Calculated properties

Crystal	Space group	Case	measured	Theory	Remark	Result
rhombohedral Y<sub>2</sub>ZnPt<sub>3</sub>	R-3m, no. 166	-	-	HSE	-	calculated energy band gap 0.0 eV
Te2O4I	P-1	-	-	r2SCAN+rVV10	-	K<sub>0</sub> 14 GPa
CoNiPd2	I4/mmm	-	-	PBEsol+DMFT at 600 K with a fixed double counting, paramagnetic	-	band gap of the paramagnetic state from DMFT 0.0 eV; largest instantaneous local magnetic moment along one axis from DMFT 1.99 Bohr magnetons; DMFT long-time local moment along one axis in the paramagnetic state, maximum over sites 1.84 Bohr magnetons
PbSn2ZnSe3S	Cm	-	-	GGA-PBEsol	-	K<sub>0</sub> 30 GPa
hexagonal Sn<sub>2</sub>CGe	P6<sub>3</sub>mc, no. 186	-	-	GGA-PBEsol	-	lowest ω<sub>opt</sub>(Γ) (< 0 if imaginary) 35.14 cm⁻¹
zinc-blende manganese telluride	-	-	-	r2SCAN+rVV10	-	conduction-band effective mass 1.30 m₀
monoclinic RbNaZnS<sub>2</sub>	C2/c, no. 15	-	-	r2SCAN+rVV10	-	minimum Zn–S interatomic distance 2.34 Å; minimum Na–S interatomic distance 2.69 Å; minimum Rb–S interatomic distance 3.34 Å
Mn2NiSi	I-4m2	-	-	r²SCAN	-	R at λ = 450 nm 48 %; R at λ = 550 nm 50 %; R at λ = 633 nm 53 %; R at λ = 650 nm 54 %
orthorhombic EuRhIn<sub>2</sub>	Cmcm, no. 63	-	-	r²SCAN	-	G 25.7 GPa; Young's modulus of elasticity 68.7 GPa; Poisson's ratio ν 0.34; ρ<sub>calc</sub> 8.80 g/cm^3; bulk modulus under hydrostatic loading 68.9 GPa; Ranganathan–Ostoja-Starzewski anisotropy index 2.9
MgMn2Fe2(PO4)4	Pm	-	-	r2SCAN+U	-	minimum P–O interatomic distance 1.49 Å; minimum Mn–O interatomic distance 1.85 Å; minimum Fe–O interatomic distance 1.90 Å; minimum Mg–O interatomic distance 1.95 Å
tetragonal Ca<sub>5</sub>Pd<sub>3</sub>	I4/mcm, no. 140	-	-	r²SCAN	-	real part of the dielectric function at 633 nm -7.9; imaginary dielectric function ε<sub>2</sub>(633 nm) 11
tetragonal Li<sub>6</sub>WN<sub>4</sub> (lithium nitridotungstate)	P4<sub>2</sub>/nmc, no. 137	evaluated at temperature T = 300 K	-	r²SCAN	-	frequency ω at which the normalized cumulative κ<sub>L</sub> of 100 nm grains reaches 50% 95 cm⁻¹; frequency ω at which the normalized cumulative κ<sub>L</sub> of 100 nm grains reaches 90% 351 cm⁻¹
triclinic La<sub>2</sub>SiO<sub>4</sub>(CO<sub>3</sub>)	P-1, no. 2	valence-band holes	-	HSE06 + SOC	-	maximum power factor divided by relaxation time at 300 K 7.1 ×10¹⁰ W/(m K² s); maximum power factor divided by relaxation time at 600 K 11 ×10¹⁰ W/(m K² s); maximum power factor divided by relaxation time at 900 K 12 ×10¹⁰ W/(m K² s)
orthorhombic Cu<sub>2</sub>ZnSnS<sub>4</sub> (CZTS)	Ama2, no. 40	uniaxial [100] strain of +1.6%	unstrained Cu2ZnSnS4 (I-4): volume = 20.02 Å³/atom (293 K, diffraction)	PET-OMat-S (machine-learned potential)	-	volume per atom 21 Å^3/atom
Al<sub>x</sub>Ga<sub>1−x</sub>Sb (x = 0.75)/Zn<sub>0.9375</sub>Mg<sub>0.0625</sub>Se<sub>0.1875</sub>Te<sub>0.8125</sub> interface on a (110) GaSb substrate	-	-	-	HSE06 + SOC	this method failed a lab check: barrier for electrons	electron barrier from Al<sub>0.75</sub>Ga<sub>0.25</sub>Sb into Zn<sub>0.9375</sub>Mg<sub>0.0625</sub>Se<sub>0.1875</sub>Te<sub>0.8125</sub> -0.241 eV
monoclinic Cs<sub>2</sub>SrCrI<sub>6</sub>	C2/m, no. 12	-	-	r2SCAN+U+rVV10	-	electron effective mass along [010] 1.1 m₀; electron effective mass at 18° from the a axis 16 m₀